trisodium phosphate (space group P2_13, cubic) was studied in PET-MAD, harmonic, on a structure that the potential relaxed and DFT didn't, where its lowest zone-center optical phonon frequency (MLIP, imaginary shown as negative) equals -98 1/cm, its maximum phonon frequency at Γ from a machine-learned interatomic potential (no NAC) equals 1097 1/cm, its lowest vibrational wavenumber among modes that double the unit cell (machine-learned force field, negative when imaginary) equals -97 1/cm, its most negative phonon frequency (MLIP, 0 if no imaginary modes) equals -98 1/cm and its MLIP maximum phonon frequency equals 1118 1/cm.
beta-silicon carbide (-3% uniaxial strain along [001]) was studied in GGA-PBE, where its mean atomic volume equals 10.3 Å^3/atom. Experimentally, unstrained SiC (F-43m) has a volume of 10.35 Å³/atom (diffraction).
magnesium yttrium vanadium oxide (MgYV2O6) (space group P2_1, monoclinic) was studied in PBE+U, where its maximum local spin moment equals 1.850 Bohr magnetons.
LaNiOP (space group P4/nmm, tetragonal) was studied in r2SCAN+rVV10, where its ρ equals 6.21 g/cm^3, its E_hull (compound itself excluded from the hull) equals -37 meV per atom, its cohesive energy equals 6.03 eV atom⁻¹ and its electronic density of states at the Fermi level N(EF) equals 0.33 per eV per atom.
Na3SeF (space group Pm-3m) was studied in r2SCAN meta-GGA (remark: without LO-TO splitting), where its highest-frequency Γ mode without LO–TO splitting equals 331 1/cm.
AlSiTe3 (space group P-31m) was studied in r2SCAN+rVV10, where its ρ equals 4.97 g/cm^3, its E_hull (compound itself excluded from the hull) equals -25 meV per atom and its cohesive energy equals 3.52 eV atom⁻¹.
Cl2O5Sc2Sr3 (space group I4/mmm, tetragonal) was studied in r2SCAN0, where its theoretical smallest direct gap equals 7.27 eV, its ρ equals 4.24 g/cm^3 and its E_hull (compound itself excluded from the hull) equals 0 meV per atom.
Within GGA-PBE, WC-type zirconium monotelluride (+2.4% uniaxial strain along [0001], other dimensions held) is found to have a theoretical bandgap energy of 0.00 eV.
Within GGA-PBEsol, cubic cadmium telluride (at 6 GPa) is found to have a mean atomic volume of 30.6 Å^3/atom. As measured, CdTe (F-43m) at ambient pressure has a volume of 34.01 Å³/atom (diffraction).
Within r2SCAN+U, indium chromium oxide (InCrO2) (space group R-3m, rhombohedral) is found to have a magnetic moment of 0.00 μ_B/atom.
lutetium indium tin telluride (Lu3In3SnTe7) (space group R3, rhombohedral) was studied in HSE06 hybrid DFT, where its theoretical bandgap energy equals 1.31 eV.
NPV3 (space group Cmcm, orthorhombic) was studied in PBEsol+DMFT at 600 K with a fixed double counting, where its magnetic-ion character at the poorer band edge in DMFT, set to 0 if gapless or if a wide band determines the gap equals 0.0 %.
Within HSE06 hybrid DFT, Zn4Si2O7(OH)2·H2O (space group Imm2, orthorhombic) is found to have a theoretical bandgap energy of 5.26 eV.
F3KMnO (space group Pmmm, orthorhombic) was studied in r2SCAN+U, where its E_f equals -2.47 eV atom⁻¹.
niobium carbide (space group P6_3/mmc, hexagonal) (on the lattice of NbN) was studied in GGA-PBE, where its D(E) averaged from about 0.2 eV below to about 0.2 eV above EF equals 0.549 states/eV per atom.
Within r2SCAN+U, sodium iron double tungstate (space group P2/c, monoclinic) is found to have a ρ of 6.76 g/cm^3 and an E_hull (compound itself excluded from the hull) of -15 meV per atom.
Within r2SCAN meta-GGA, iron zinc boride (Fe4ZnB4) (space group Immm, orthorhombic) is found to have a mean linear thermal expansion coefficient at room temperature within the full quasi-harmonic approximation (r2SCAN) of 9.0 ppm/K and a r²SCAN fraction of the positive part of CTE(300 K) compensated by modes with γi < 0 of 0.0 %.
Within HSE06@PBE, beryllium cadmium zinc telluride (BeCdZnTe3) (space group P3m1, trigonal) is found to have a theoretical bandgap energy of 2.07 eV.
Within VASP (PBEsol with hybrid band edges), InSe with 20% GaSe, doped with 10^17.6 cm⁻³ Cd, grown at 650 °C with anion share 0.72 (remark: an upper limit) is found to have a common logarithm of the number of holes per cubic centimeter of 0.0000.
Within r2SCAN meta-GGA, Ba2Pd2Pb intermetallic (space group P4/mbm, tetragonal) is found to have a ρ of 7.98 g/cm^3, an E_hull (compound itself excluded from the hull) of 106 meV per atom, a cohesive energy of 3.62 eV atom⁻¹ and an electronic density of states at the Fermi level N(EF) of 0.47 per eV per atom.
lithium antimonide (space group Fm-3m, cubic) was studied in GW (G0W0 from PBE), where its theoretical bandgap energy equals 1.40 eV. When it is measured, the band gap is 1.25 eV (β).
carbon (space group R-3m, rhombohedral) was studied in rev-vdW-DF2, where its a equals 2.465 Å, its length of lattice vector c equals 20.24 Å, its ρ equals 2.247 g/cm^3, its mean nearest-neighbour distance equals 1.423 Å, its d_min(C–first shell) equals 1.423 Å and its maximum first-shell C–neighbour separation r_max equals 1.423 Å. Experiment gives C (fcc) a density of 3.515 g/cm³.
CuTe2I (space group C2221) was studied in r2SCAN+D3, where its ρ equals 5.62 g/cm^3 and its E_hull (compound itself excluded from the hull) equals 31 meV per atom.
Within GGA-PBE, H8SiSr (space group I-4m2, tetragonal) is found to have a mean atomic volume of 9.8 Å^3/atom.
sodium nickel iron oxide (Na2NiFeO4) (space group P2/c, monoclinic) was studied in r2SCAN+U, where its magnetic moment equals 0.00 μ_B/atom.
yttrium zinc titanium oxide (Y2ZnTiO6) (space group P2_1/m, monoclinic) was studied in r2SCAN+U, where its ρ equals 5.00 g/cm^3 and its E_hull (compound itself excluded from the hull) equals 25 meV per atom.
LaInO3 (space group R3c) was studied in r2SCAN meta-GGA, where its electron effective mass m* equals 0.48 m_e.
Within HSE06 hybrid DFT, yttrium aluminum nitride (YAlN2) (space group P4/nmm, tetragonal) is found to have a theoretical smallest direct gap of 1.51 eV, a ρ of 5.04 g/cm^3 and an E_hull (compound itself excluded from the hull) of 266 meV per atom.
Within r2SCAN meta-GGA, Li5BaHg2 (space group R-3m) (wavelength: 555, thickness: 10) is found to have a lowest plasma energy ħω_p over all polarisations of 3.27 eV, a second-largest principal plasma energy ħω_p as a fraction of the largest of 1, a reflectivity at 555 nm of 81 %, a Q_LSP (−ε′/ε″) at 555 nm of 2.45, a L* value of 91 and an a* of -5.
silver zinc phosphide (AgZnP) (space group F-43m, cubic) was studied in HSE06 hybrid DFT, where its mean atomic volume equals 17.9 Å^3/atom.
barium actinium niobium oxide (Ba2AcNb7O17) (space group P2/m, monoclinic) (wavelength: 555, thickness: 200) was studied in r2SCAN meta-GGA, where its lowest plasma energy ħω_p over all polarisations equals 0.64 eV, its second-largest principal plasma energy ħω_p as a fraction of the largest equals 0.49, its reflectivity at 555 nm equals 16 %, its Q_LSP (−ε′/ε″) at 555 nm equals 0.00, its L* value equals 47 and its a* equals 0.00.
Within r2SCAN meta-GGA, NaPtGa (space group Pnma) is found to have a ρ of 8.57 g/cm^3, a cohesive energy of 3.77 eV atom⁻¹ and an electronic density of states at the Fermi level N(EF) of 0.32 per eV per atom.